According to r2SCAN shifted to the HSE06 gap, MnSrS2 (Cmcm, #63) has a refractive index at long wavelengths of 2.27, an electronic permittivity of 5.14, a refractive index at 589 nm of 2.39, a birefringence at long wavelengths of 0.063, a birefringence at 589 nm of 0.068 and a Abbe number of 14.
At the DFT-HSE06 level, NASICON-type BaZr4P6O24 shows an electronic permittivity of 2.77, a refractive index of 1.66, a birefringence of 0.025, a reflectance below the gap of 0.062 and an electronic polarisability of 46.4 Å³ per formula unit.
At the DFT-r2SCAN level, SnIn2Au8 (Immm, #71) shows a nearest neighbours (Au–In) of 2.81 Å, a nearest neighbours (Au–Au) of 2.84 Å and a nearest neighbours (Au–Sn) of 2.91 Å.
According to DFT-r2SCAN, Sc2SbS (R-3m, #166) has a permittivity at 633 nm (ε1) of 4.8 and a permittivity at 633 nm (ε2) of 10.
According to DFT-r2SCAN, HfPdPt6 (P4/mmm) has a quadrupole coupling size (Pd) of 53.7 MHz and a highest NQR line (Pd) of 16.1 MHz.
According to DFT-HSE06, PtS (platinum(II) sulfide) (I4/mmm, #139) has a calculated least direct gap of 1.21 eV, a density of 8.46 g/cm³ and an energy above competing phases of 145 meV/atom. Experiment gives PtS (P42/mmc) a band gap of 1.4 eV (powder, diffuse reflectance) and a density of 10.04 g/cm³ (298 K).
According to r2SCAN+rVV10, elpasolite YNaCs2Br6 (Fm-3m, #225) has a formation energy of -2.11 eV per atom.
According to r2SCAN with HSE06's shift, glassy aluminum silicon calcium oxynitride (Al0.67Si0.21Ca0.12O1.048N0.331) (remark: a learned potential made the glass) has a calculated Tauc gap of 5.181 eV and a refractive index at 633 nm of 1.751.
At the r2SCAN+U shifted to the HSE06 gap level, CoRh2GeO6 (R3) shows a refractive index at 589 nm (across c) of 2.70 and a refractive index at 589 nm (along c) of 2.79.
According to DFT-r2SCAN, TiPd3Si3 (Cmcm) has a density of 7.40 g/cm³, an energy above competing phases of 50 meV/atom, a cohesive energy of 5.05 eV/atom and a states at Fermi level of 0.29 per eV per atom.
At the r2SCAN+D4 level, Pt3Te (I4/mmm, #139) shows a density of 15.31 g/cm³, an energy above competing phases of 76 meV/atom and a states at Fermi level of 0.80 per eV per atom.
According to r2SCAN+rVV10, Na3GeSe3 (P21/c, #14) has a formation energy of -1.02 eV per atom.
According to DFT-r2SCAN, ZrMgN2 (Pmmn, #59) has a net magnetic moment of 0.00 μB per atom.
According to DFT-r2SCAN, Ca4Al2N (I41/amd) has a field gradient Vzz (Al) of -0.92 ×10²¹ V/m², a field gradient's asymmetry (Al) of 0.36, a quadrupole coupling size (Al) of 3.26 MHz, a highest NQR line (Al) of 0.955 MHz, a field gradient Vzz (N) of -0.53 ×10²¹ V/m² and a field gradient's asymmetry (N) of 0.00.
At the DFT-r2SCAN level, Rh2RuLa4 (C2/m, #12) shows a resistivity times mean free path along worst axis of 42.1 ×10⁻¹⁶ Ω m².
At the r2SCAN+U level, β-chromium(III) phosphate(010) (a half layer of Cr termination above 2 O, from the bulk band edges) shows a surface electron affinity of 6.08 eV.
At the LAK level, GeSi5C6 (R3, #146) shows a calculated smallest direct gap of 3.534 eV.
According to DFT-r2SCAN, the (010) surface of Na3La2(BO3)3 (Amm2) (ending in LaB over O, from the bulk band edges) has a surface electron affinity of -0.35 eV.
According to DFT-r2SCAN, SnGa2Y2 (Cmmm, #65) has a permittivity at 633 nm (ε1) of -1.4 and a permittivity at 633 nm (ε2) of 19.
According to DFT-r2SCAN, ReAm6O12 (R-3, #148) has a resistivity times mean free path along worst axis of 133 ×10⁻¹⁶ Ω m² and a spin polarisation of current of 100 %.
At the r2SCAN+U level, NiSeO4 (nickel selenate) (Pmn21, #31) shows a distance to the next valence band of its spin of 0.07 eV.
According to r2SCAN+rVV10, Cu2CdSnS4 (103) covered by AgAlS2 (103) has a work of separation of 1.58 J/m², a shortest distance across of 2.24 Å and an interface dipole of 0.860 eV.
At the r2SCAN+rVV10 with HSE06 band edges level, Cmc21 ZrGeTe4(010) on P63/mmc SrIn2P2(0001) shows a valence offset (film less substrate) of 0.151 eV and a conduction offset (film less substrate) of -0.213 eV.
According to r2SCAN+rVV10 with HSE06 band edges, a Cu-on-Cd antisite defect in stannite-type CdCu2GeTe4 (defect formation energy minimized over growth conditions) has a formation energy with Fermi level in mid gap of 0.11 eV.
At the DFT-r2SCAN level, BaBiF6 (P42/mcm) shows a quadrupole coupling size (Bi) of 112 MHz and a highest NQR line (Bi) of 18.3 MHz.
At the DFT-r2SCAN level, Pd2ZrHf2 (P4/mbm, #127) shows an absorption of a small sphere in water (400 to 700 nm) of 21 μm²/μm³ and an absorption of a small sphere in water (700 to 1350 nm) of 4.0 μm²/μm³.
According to r2SCAN+rVV10, C10H10N4 (P-1, #2) has a mean Bader basin volume (C) of 8.9 Å³, a mean Bader basin volume (H) of 6.3 Å³ and a mean Bader basin volume (N) of 15.0 Å³.
At the DFT-r2SCAN level, K2U3O8(IO3)4 (P-1) shows an elastic constant (C24) of -2.3 GPa, an elastic constant (C25) of 6.5 GPa, an elastic constant (C26) of -4.5 GPa, an elastic constant (C34) of -4.6 GPa, an elastic constant (C35) of -1.7 GPa and an elastic constant (C36) of 0.4 GPa.
According to DFT-r2SCAN, Ga3Ni4Ca2Si (P-4m2, #115) has an electrons per atom (filled shells, Ni 3d) of 8.9, a band centre from the Fermi level (filled shells, Ni 3d) of -2.01 eV, an electrons per atom (filled shells, Ga 4s) of 1.4, a band centre from the Fermi level (filled shells, Ga 4s) of -6.70 eV, an electrons per atom (filled shells, Ga 4p) of 2.6 and a band centre from the Fermi level (filled shells, Ga 4p) of -2.85 eV.
At the r2SCAN+rVV10 level, glassy Se0.57Ge0.38Sn0.05 (remark: a learned potential made the glass; this method failed its lab check; its conductivities tend to be low) shows a Allen-Feldman thermal conductivity (100 K) of 0.161 W/(m K), a Allen-Feldman thermal conductivity (150 K) of 0.172 W/(m K), a Allen-Feldman thermal conductivity (200 K) of 0.177 W/(m K), a Allen-Feldman thermal conductivity (250 K) of 0.179 W/(m K), a Allen-Feldman thermal conductivity (400 K) of 0.182 W/(m K) and a Allen-Feldman thermal conductivity (500 K) of 0.183 W/(m K).
According to DFT-r2SCAN, Ag3Ge (Pmmn, #59) has a density of states within about 0.4 eV of the Fermi level of 0.261 states/eV per atom.
According to r2SCAN+rVV10, Ga2CuTe4 (P-42m, #111) has a states at the Fermi level per eV per atom of its element (Cu 3d) of 0.46, a states at the Fermi level per eV per atom of its element (Ga 4s) of 0.011, a states at the Fermi level per eV per atom of its element (Ga 4p) of 0.050, a states at the Fermi level per eV per atom of its element (Te 5s) of 0.010 and a states at the Fermi level per eV per atom of its element (Te 5p) of 0.69.